Computed values

| compound | space group | case | method | volume per atom [Å^3/atom] | lab value |
|---|---|---|---|---|---|
| Ni3MnCl8 | P2/m, #10 | - | r²SCAN+U | 21.9 | - |
| RbPb3O6 | C2/m, #12 | - | DFT-r2SCAN | 20.9 | - |
| KLuCo2O5 | P4/mmm, #123 | - | r²SCAN+U | 11.9 | - |
| ordered HgTe0.5S0.5 | P-4m2, #115 | - | DFT (LDA) | 29.1 | - |
| Na2Nb4O11 | P1 | - | DFT-r2SCAN | 12.8 | Na2Nb4O11 (C2/c): volume = 12.01 Å³/atom (diffraction) |
| θ-tantalum(III) nitride | - | - | RPBE | 11.1 | volume = 10.78 Å³/atom (diffraction) |
| titanium(III) nitride (TiN) | - | at p = 4.5 GPa | DFT-r2SCAN | 9.3 | TiN (Fm-3m) at ambient pressure: volume = 9.51 Å³/atom (diffraction) |
| MnCrI5 | C2/m | - | r²SCAN+U | 36.9 | - |
| Sr3Fe2O8 | R-3m, #166 | - | DFT-r2SCAN | 13.6 | - |
| ordered K0.5Na0.5 | Pm-3m, #221 | - | DFT-PBEsol | 52.0 | - |
| ordered Ge0.75Si0.25 | P-4m2, #115 | biaxially strained by -1.5% in the (001) plane | MACE-MPA-0 (machine-learned potential) | 22.1 | - |
| hcp yttrium | P6_3/mmc, #194 | - | DFT-r2SCAN | 33.5 | volume = 33.79 Å³/atom (diffraction) |
| wurtzite GaN | P63mc | at 12 GPa | DFT-r2SCAN | 10.8 | GaN (P63mc) at ambient pressure: volume = 11.52 Å³/atom (diffraction) |
| Nb5Al3B | P63/mcm | - | DFT-r2SCAN | 15.9 | - |
| vanadium trifluoride (VF3) | Fd-3m, #227 | - | r²SCAN+U | 17.4 | VF3 (R-3c): volume = 12.95 Å³/atom (diffraction) |
| KBaAs | P63/mmc | - | r²SCAN+rVV10 | 33.3 | - |
| HgV2O6 | C2/m | - | r²SCAN+D4 | 12.2 | HgV2O6 (Pbca): volume = 11.81 Å³/atom (diffraction) |
| Ba3InO3N | R3m, #160 | - | r²SCAN+rVV10 | 19.1 | - |
| In3PAs2 | C2 | - | DFT (LDA) | 26.3 | - |
| AuSn2 | Fm-3m, #225 | - | MACE-MPA-0 (machine-learned potential) | 26.2 | AuSn2 (Pbca): volume = 23.88 Å³/atom (diffraction) |
| Nb7Au | Im-3m, #229 | - | DFT (LDA) | 16.9 | - |
| Cs2ZrSeCl4 | P4mm, #99 | - | PBE0 | 37.5 | - |
| scandium orthoarsenate (ScAsO4) | I4_1/a, #88 | - | DFT-r2SCAN | 10.3 | - |
| Ni(SCN)2 | C2/m | - | r²SCAN+rVV10 | 15.6 | volume = 15.96 Å³/atom (2 K, diffraction) |
| KMgRhF6 | P312 | - | rev-vdW-DF2 | 15.5 | - |
| K2ZnTiSe4 | C222 | - | r²SCAN+rVV10 | 26.3 | - |
| NaGeCl3 | R3c | - | rev-vdW-DF2 | 25.9 | - |
| HoTa3WC5 | P6_3mc, #186 | - | DFT-PBE | 11.7 | - |
| potassium metatantalate (KTaO3) | Pm-3m, #221 | at p = 15 GPa | DFT (LDA) | 11.6 | KTaO3 (Pm-3m) at ambient pressure: volume = 12.69 Å³/atom (298 K, diffraction) |
| IrCuSi | Pnma, #62 | - | DFT-r2SCAN | 13.7 | - |
| Be3MnN4 | Pmn2_1, #31 | - | DFT-PBE | 8.3 | - |
| antifluorite Na2Se | Fm-3m | - | PET-OMat-S (machine-learned potential) | 26.8 | volume = 26.31 Å³/atom (diffraction) |